Calculated properties

crystal  space group  method  coefficient of thermal expansion (CTE) in the a direction at 300 K [×10⁻⁶ K⁻¹]  axial thermal expansivity (1/b)(db/dT) at 300 K [×10⁻⁶ K⁻¹]  axial thermal expansivity αc at 300 K [×10⁻⁶ K⁻¹]  observed
wurtzite BeO  P63mc  DFT-r2SCAN  5.0  5.0  4.3  linear thermal expansion coefficient 8.5 10⁻⁶/K (in the basal plane, 301 to 1022 K), linear thermal expansion coefficient 7.8 10⁻⁶/K (along c, 301 to 1022 K)
Ca₂CuO₃ (dicalcium cuprate)  Immm  DFT-r2SCAN  19.3  9.1  9.4  -
Cu₃Sn  P6₃/mmc  DFT-r2SCAN  22.0  22.0  14.2  Cu3Sn (Cmcm): linear thermal expansion coefficient 19 10⁻⁶/K (polycrystal, 293 K, push-rod dilatometry); Cu3Sn (phase not stated): linear thermal expansion coefficient 19 10⁻⁶/K (298 K)